Simulation summary

| Formula | Symmetry | Case | Functional | V/N [Å³ per atom] | expt. |
|---|---|---|---|---|---|
| rock-salt magnesium sulfide | - | +2% biaxial strain in the (001) plane | PBE+D3(BJ) | 18.1 | unstrained MgS (Fm-3m): volume = 17.61 Å³/atom (diffraction) |
| CaZrN2 | R-3m | no spin | r²SCAN | 13.3 | - |
| RuPS | P21/c | - | r²SCAN+rVV10 | 15.1 | - |
| Na2Te | Fm-3m | - | rSCAN | 32.4 | volume = 32.42 Å³/atom (diffraction) |
| LiH2PO4 (lithium dihydrogen phosphate) | Cc | - | r²SCAN | 9.7 | LiH2PO4 (Pna21): volume = 10.29 Å³/atom (diffraction) |
| MgHgSe2 | R3m | - | LDA | 26.9 | - |
| Nb2NiB2H | P4/mbm | - | r²SCAN | 9.6 | - |
| cubic boron nitride | - | -3% biaxial strain in the (001) plane | SevenNet-0+D3(BJ) (machine-learned potential) | 5.6 | unstrained BN (F-43m): volume = 5.91 Å³/atom (diffraction) |
| Na2TeO3 (sodium tellurite) | P21/c | - | r²SCAN+rVV10 | 14.1 | volume = 14.67 Å³/atom (diffraction) |
| Cr3Ge | Pm-3n | - | r²SCAN | 12.8 | - |
| Ta4Os2Ge3 | Amm2 | - | r²SCAN | 15.9 | - |
| AuAlI4 | I-4 | - | r²SCAN+rVV10 | 37.2 | - |
| Rb3TaS4 | Pnma | - | r²SCAN+rVV10 | 31.5 | - |
| MgNb2B5 | Cmcm | - | PBE | 9.8 | - |
| ilmenite lithium niobate | - | - | PBEsol | 11.1 | volume = 11.26 Å³/atom (diffraction) |
| YGa2 | P6/mmm | - | PBEsol | 20.2 | volume = 21.10 Å³/atom (diffraction) |
| Mg3Ni4Bi3 | P3m1 | - | r²SCAN | 18.2 | - |
| cubic barium titanate | Pm-3m | at 4 GPa, started as Imma | r²SCAN | 12.5 | BaTiO3 (Pm-3m) at ambient pressure: volume = 12.89 Å³/atom (diffraction) |
| ScNi3 | R-3m | - | r²SCAN | 12.9 | - |
| La4ScMg3 | Cmmm | - | PBE | 31.1 | - |
| Al | Fm-3m | - | PBE | 16.4 | volume = 16.60 Å³/atom (diffraction) |
| Mg2CrF6 | P2/m | - | r²SCAN+U | 13.1 | - |